Simulation summary

crystal, space group, system, functional, remark, result, experiment
Zr4InGe, P4/mcc, "neutral Zr vacancy, 24-atom cell, from the pure elements", DFT-r2SCAN, -, E_form 3.3 eV, -
triclinic C6H11AlCl2O, P-1, -, r²SCAN+rVV10, -, magnitude of CQ(O) 7.90 MHz; frequency of the uppermost O NQR line 2.19 MHz, -
NiCu2Au, I-4m2, -, DFT-r2SCAN, -, real part ε1 of the complex permittivity for 633 nm light -7.7; imaginary permittivity ε″ at 633 nm 21, -
Pr2TmCuS5, Cmc21, -, DFT-r2SCAN, -, VB1–VB2 splitting 0.21 eV, -
Zn2In2S5, P63mc, -, r²SCAN+rVV10, -, average QTAIM atomic volume of Zn 13.3 Å3; average QTAIM atomic volume of In 16.8 Å3; average QTAIM atomic volume of S 27.2 Å3, -
tetragonal TaP, I41md, "Al_i (q = 0), supercell size: 36 atoms, chemical potential limit: P-rich", DFT-PBEsol, doubtful, E_form 3.5 eV, -
rock-salt NaCl, Fm-3m, -, r²SCAN0, -, aggregate shear modulus 17.2 GPa; Young's modulus (isotropic average) 42.8 GPa; Poisson's ratio (polycrystalline average) 0.241; C11 59.1 GPa; C12 11.7 GPa; C13 11.7 GPa, "shear modulus 15 GPa (halite), Young's modulus 42 GPa (single crystal, whisker, along its axis), Poisson's ratio 0.26 (rocksalt), C11 48.6 GPa (NaCl type, single crystal), C12 11.23 GPa (4.2 K)"
triclinic Ag2HgSiSe3S, P1, -, HSE06 with spin-orbit coupling, -, calculated bandgap energy 1.7 eV, -
cubic RaSnO3, Pm-3m, -, DFT-HSE06, -, calculated bandgap energy 2.2 eV, -
NbW4Mo5, P4/mmm, -, DFT-r2SCAN, -, Vzz at the Nb nucleus 1.38 ×10²¹ V/m²; quadrupole asymmetry parameter for niobium 0.00; magnitude of CQ(Nb) 10.7 MHz; frequency of the uppermost Nb NQR line 1.78 MHz, -
quadruple perovskite YCu3Fe4O12, Im-3, "(211) surface, ending in O over CuFe (out of YCuFe2O2), O, O, O and Cu2Fe2O2, from the bulk band edges", r²SCAN+U, -, surface electron affinity 5.7 eV, -
trigonal ZnGaAlF6, P312, -, DFT-r2SCAN, -, average QTAIM atomic volume of Zn 8.9 Å3; average QTAIM atomic volume of Ga 23.7 Å3; average QTAIM atomic volume of Al 3.0 Å3; average QTAIM atomic volume of F 15.1 Å3, -
trigonal Lu3C2, P-3m1, cell parameters taken from Sc3C2, DFT-PBEsol, -, C33 144.7 GPa; C44 22.09 GPa; Poisson's ratio (Hill) 0.332; vL (polycrystal) 3.780 km s⁻¹; shear sound speed (polycrystalline) 1.896 km s⁻¹; Debye temperature from elastic constants 250.9 K, -
rhombohedral Ti2FeB6, R-3m, -, PET-OMat-S (machine-learned potential), -, formation energy -0.7 eV/atom, -
orthorhombic Ta3Ga, Pmmn, -, DFT-PBEsol, without LO-TO splitting, highest-frequency Γ mode without LO–TO splitting 221 cm-1, -
orthorhombic Ti2CrGe6, C222, -, DFT-r2SCAN, -, resistivity–mean free path product along the worst axis 73.4 ×10⁻¹⁶ Ω m², -